Crystal & Space group & Case & experiment & Method & Remark & Result \\
\hline
Sc$_{3}$AlO$_{6}$ & R3 & uniaxial [0001] strain of +3%, laterally clamped & - & PBE & doubtful & hole effective mass m$_{h}$* harmonically averaged over directions 2.267 m₀ \\
La$_{2}$Si$_{6}$O$_{15}$ & P6$_{3}$/m & - & - & r2SCAN & - & ε(0) 7.8 \\
ordered Zr$_{0.5}$Ti$_{0.5}$Se$_{2}$ & P$\bar{4}$m2 & - & - & LDA & - & theoretical density 5.880 g cm⁻³; average nearest-neighbor distance 2.593 angstrom; unit cell dimension a 4.462 angstrom; cell parameter along the c axis 6.455 angstrom; ⟨d⟩ from the Se site to its 2 NNs 2.593 angstrom \\
NaSiC$_{2}$ & P$\bar{3}$m1 & - & - & the Wannier-Mott model (on r2SCAN's masses and permittivity) & by the Wannier-Mott model & computed excitonic binding energy entering the optical bandgap 0.07 eV \\
TlHgPd$_{3}$Se$_{2}$ & R$\bar{3}$m & - & - & PBEsol, Reuss's bound at 300 K & - & bulk modulus in the Reuss approximation at 300 K calculated with the PBEsol functional 71 GPa \\
SnTh$_{3}$Se$_{7}$ & Pm & - & - & r2SCAN+rVV10 & - & computed VBM–CBM gap 0.96 eV \\
Rb$_{2}$C$_{3}$O$_{7}$ & P2$_{1}$ & - & - & r2SCAN & - & ΔE$_{f}$ -1.60 eV per atom \\
Pt & Fm$\bar{3}$m & (001) biaxial strain, ε = -1.5% & unstrained Pt (Fm-3m): volume 15.09 Å³/atom (diffraction) & PBE & - & atomic volume 15.5 Å³ per atom \\
HfSe$_{2}$S & Pnma & - & - & r2SCAN+rVV10 & - & atomic volume 22.3 Å³ per atom \\
B2 YZn & Pm-3m & - & bulk modulus 62 GPa & PBE & - & bulk modulus K 61 GPa \\
AuRb$_{2}$Br$_{4}$ & P2/m & - & - & r2SCAN+rVV10 & - & magnetization M 0.00 μB per atom \\
rock salt SrS & Fm$\bar{3}$m & at p = 8 GPa & SrS (NaCl type, Fm-3m) at ambient pressure: smallest direct gap 4.83 eV (single crystal, 2 K, direct gap at X point) & r2SCAN & - & computed minimum direct band gap 3.108 eV \\